Computed values

Within r2SCAN+rVV10 shifted to the HSE06 gap, MgSe<sub>4</sub>Sn<sub>2</sub> (C2/m, #12) is found to have a computed onset above band gap of 0.37 eV, an onset of direct absorption at 10 per μm of 1.42 eV, a direct absorption at 589 nm of 42 per μm and an efficiency of an ideal solar cell 0.5 μm thick by direct absorption of 17.7 %.
AuCa<sub>2</sub>Pt<sub>2</sub> (Immm, #71) was studied in r2SCAN, where its shear modulus equals 31.5 GPa, its Young's modulus equals 85.0 GPa, its Poisson ratio equals 0.35, its density equals 10.3 g/cm³, its hydrostatic bulk modulus equals 91.3 GPa and its universal anisotropy index equals 0.83.
AgCs<sub>3</sub>O (P6<sub>3</sub>/mmc, #194) was studied in SevenNet-0+D3(BJ) (machine-learned potential), where its formation energy equals -0.6 eV per atom.
MgNiO<sub>7</sub>P<sub>2</sub> (C2, #5) was studied in r2SCAN+U, where its rms displacement at 298 K (P, a) equals 0.065 Å, its rms displacement at 298 K (P, b) equals 0.077 Å, its rms displacement at 298 K (P, c) equals 0.064 Å, its rms displacement at 298 K (O, a) equals 0.104 Å, its rms displacement at 298 K (O, b) equals 0.118 Å and its rms displacement at 298 K (O, c) equals 0.096 Å.
In experiments on GeS2 (I-42d), the volume is 22.88 Å³/atom (diffraction). germanium disulfide (GeS<sub>2</sub>) (P1, #1) was studied in HSE06, where its volume equals 42 Å³ per atom.
Ga3AlAs2N2 (Cmm2) was studied in r2SCAN, where its density equals 5.292 g/cm³, its mean distance to the nearest neighbour equals 2.103 Å, its lattice constant a equals 7.141 Å, its lattice constant b equals 7.207 Å, its lattice constant c equals 5.048 Å and its mean distance from the N site to its 4 nearest neighbours equals 2.048 Å.
MnS<sub>3</sub>V<sub>2</sub> (R-3c, #167) was studied in PBEsol+DMFT at 600 K, paramagnetic, where its largest instantaneous local moment along one axis by DMFT equals 4.72 μB, its paramagnet's largest lasting local moment along one axis by DMFT equals 4.68 μB and its gap of the paramagnet by DMFT equals 1.1 eV.
Within r2SCAN+rVV10, DyCdInCl₆ (P-31c, No. 163) is found to have a volume of 30 Å³ per atom.